## ScCo₄Sn₄Ge₂ in I4̄2m
r2SCAN results
volume per atom: 16.9 Å^3/atom

## Li₂CuSb in F4̄3m
r2SCAN results
volume per atom: 15.6 Å^3/atom

## C₁₄H₁₉CrNO₂S₂ in P1̄
r2SCAN+rVV10 results
volume per atom: 9.3 Å^3/atom

## Ag₂GeMoN₄ in I4̄
MACE-MPA-0 (machine-learned potential) results
volume per atom: 14.1 Å^3/atom

## Na₂Nb₃Cl₉ in C2/m
r2SCAN results
volume per atom: 23.6 Å^3/atom

## Fe₀.₀₆₂Ga₀.₉₃₈As in F4̄3m, disordered solid solution
r2SCAN results
volume per atom: 22.7 Å^3/atom

## FeCo2Ni5 in P2/m
EAM (force field) results
volume per atom: 11.0 Å^3/atom

## chalcopyrite silver indium telluride
r2SCAN+rVV10 results
volume per atom: 33.4 Å^3/atom
measured: volume 33.02 Å³/atom (diffraction)

## Sc₂Cu₄SiGeC₂ in Amm2
HSE06 results
volume per atom: 13.5 Å^3/atom

## C17H14O4 in P-1
r2SCAN+rVV10 results
volume per atom: 8.7 Å^3/atom

## Y₄SiBiSe₂ in P2/m
r2SCAN+rVV10 results
volume per atom: 26.1 Å^3/atom

## B2 sodium hydride
r2SCAN results
volume per atom: 12.6 Å^3/atom
measured: NaH (Fm-3m): volume 14.53 Å³/atom (diffraction)